Simulation summary

GGA-PBEsol run on YAP (yttrium orthoaluminate) finished: lowest zone-center optical phonon frequency (negative if imaginary) = 128.1 1/cm, mean high-frequency relative permittivity = 4.157, direction-averaged n(0) = 2.039; vs experiment: electronic permittivity = 3.625 (orthorhombic distorted perovskite (Pbnm), single crystal, along b, 300 K, spectroscopic ellipsometry), refractive index = 1.95 (298 K, Ce-activated)
r²SCAN run on tetragonal YMg6Ag2 in P4/mmm, tetragonal finished: interband part of Im ε(ω) at a photon energy of 3 eV = 4.2, interband part of Im ε(ω) at a photon energy of 5 eV = 1.9
r²SCAN + SOC run on orthorhombic Fe2CoAl in Immm, orthorhombic finished: orbital magnetic moment of cobalt with spins along the b axis = 0.063 Bohr magnetons, orbital magnetic moment of cobalt with spins along c = 0.045 Bohr magnetons
r²SCAN run on FeZr2S4 in Cm, at 300 K finished: median phonon MFP for thermal transport = 110 nm, median phonon group velocity (heat-carrying modes) = 3.0 km/s, median relaxation time of heat-carrying phonons = 30 ps
HISS run on ZnHg3Te4 in Amm2 finished: theoretical band gap = 0.8 eV
r²SCAN+U run on monoclinic Zn2NiV3O8 in C2, monoclinic finished: net magnetic moment μ = 0.0 μ_B/atom
HSE06 run on monoclinic KRbMg3GeP4 in P2, monoclinic, +2.4% uniaxial strain along [001] finished: lowest zone-center optical phonon frequency (negative if imaginary) = 42.74 1/cm
r²SCAN run on PrAu2Si2 in I4/mmm finished: Si-site field-gradient asymmetry parameter = 0.00